Computed values

Measurements on CrAs (MnP type, Pnma) find an ordered moment of 1.7 μB (for Cr, double helical order). At the r2SCAN meta-GGA level, CrAs in P63/mmc shows a largest spin magnetic moment in an atom-centered sphere of 2.84 μB, an average spin splitting in the highest 1 eV of occupied states of 0.295 eV, a mean spin splitting ⟨ΔEs⟩ of the empty bands (lowest 1 eV) of 0.22 eV, a maximum current spin polarization of 0.0 % and an energy of the most stable non-altermagnetic spin configuration with respect to the most stable altermagnetic one of 26 meV per magnetic atom.
According to r2SCAN meta-GGA, VCrB4 in P6/mmm has a largest spin magnetic moment in an atom-centered sphere of 2.26 μB.
At the r2SCAN meta-GGA level, Ti2Mn2RhIrAl2 in P-4m2 shows a largest spin magnetic moment in an atom-centered sphere of 3.49 μB.
At the r2SCAN meta-GGA level, LaFe4Al in Cmmm shows a largest spin magnetic moment in an atom-centered sphere of 2.67 μB and an energy of the most stable non-altermagnetic spin configuration with respect to the most stable altermagnetic one of -234 meV per magnetic atom.
According to r2SCAN meta-GGA, VPd3 in Pmmn has a largest spin magnetic moment in an atom-centered sphere of 1.55 μB.
According to r2SCAN+U, CsTlNiF6 in Imma has a largest spin magnetic moment in an atom-centered sphere of 1.73 μB, an average spin splitting in the highest 1 eV of occupied states of 0.017 eV, a mean spin splitting ⟨ΔEs⟩ of the empty bands (lowest 1 eV) of 0.027 eV and an energy of the most stable non-altermagnetic spin configuration with respect to the most stable altermagnetic one of 0.8 meV per magnetic atom.
According to r2SCAN+U, MnTaO4 in P-1 has a largest spin magnetic moment in an atom-centered sphere of 3.33 μB.
According to r2SCAN meta-GGA, LaMnRhSi2 in I-4m2 has a largest spin magnetic moment in an atom-centered sphere of 3.39 μB.
At the r2SCAN+rVV10 level, Rb2TaCl4F2 in C2/m shows a largest spin magnetic moment in an atom-centered sphere of 0.33 μB.
According to r2SCAN meta-GGA, TlMnUS3 in Cmcm has a largest spin magnetic moment in an atom-centered sphere of 3.88 μB and an energy of the most stable non-altermagnetic spin configuration with respect to the most stable altermagnetic one of -56 meV per magnetic atom.
At the r2SCAN+U level, Ca2CrNbO6 in Fm-3m shows a largest spin magnetic moment in an atom-centered sphere of 2.30 μB.
According to r2SCAN+U, Sr3FeRhO7 in I4mm has a largest spin magnetic moment in an atom-centered sphere of 3.63 μB.
According to r2SCAN meta-GGA, V2WPd in Cmmm has a largest spin magnetic moment in an atom-centered sphere of 1.01 μB.
Experimentally, UPd2Al3 (P6/mmm) has an ordered moment of 0.85 μB (hexagonal, for U). At the r2SCAN meta-GGA level, UPd2Al3 in P6/mmm shows a largest spin magnetic moment in an atom-centered sphere of 2.43 μB.
According to r2SCAN+U+rVV10, Co5CrO12 in P-1 has a largest spin magnetic moment in an atom-centered sphere of 1.64 μB.
At the r2SCAN+rVV10 level, Rb2TlUTe4 in P2/m shows a largest spin magnetic moment in an atom-centered sphere of 2.02 μB.